DFT results

crystal	symmetry	system	theory	volume [Å³/atom]	observed
cubic AlIrTiZn	F4̄3m, cubic	-	PET-MAD-S 1.6 (machine-learned potential)	14.4	-
ScSn	Pnma	-	DFT (r2SCAN)	23.7	-
tetragonal Mg₂P₂Pd₅	P4/mmm, tetragonal	-	DFT-PBEsol	15.1	-
monoclinic C₃Hf₂Sn₃Ti₄	C2/c, monoclinic	-	DFT (r2SCAN)	15.7	-
ScWAs3	P1	-	r²SCAN+rVV10	18.6	-
orthorhombic IrSiTb	Pnma, orthorhombic	-	DFT (r2SCAN)	18.0	volume = 17.88 Å³/atom (diffraction)
rhombohedral Bi₂PoSe₂	R3̄m, rhombohedral	-	HSE06+D3	29.6	-
orthorhombic S₃Sc₂	Fddd, orthorhombic	under uniaxial strain of -0.8% in the [001] direction	DFT (r2SCAN)	21.3	-